Computed values

We ran r²SCAN+rVV10 shifted to the HSE06 gap on HoErCBr$_2$ (space group #156) (remark: 4f levels left out) and found that its computed E$_{onset}$ − E$_g$ is 0.11 eV, its optical absorption edge at 10 μm⁻¹ (direct transitions only) is 1.66 eV, its optical absorption coefficient for vertical transitions at a wavelength of 589 nm is 19 per μm and its ideal solar conversion efficiency of a 0.5 micron thick PV cell without phonon-assisted absorption is 27.5 %.
We ran SOGGA on hexagonal WC (space group P-6m2) (-3% uniaxial strain along [11-20]) and found that its atomic volume is 10.1 Å³ per atom. Measurements on unstrained WC (P-6m2) find a volume of 10.38 Å³/atom (diffraction).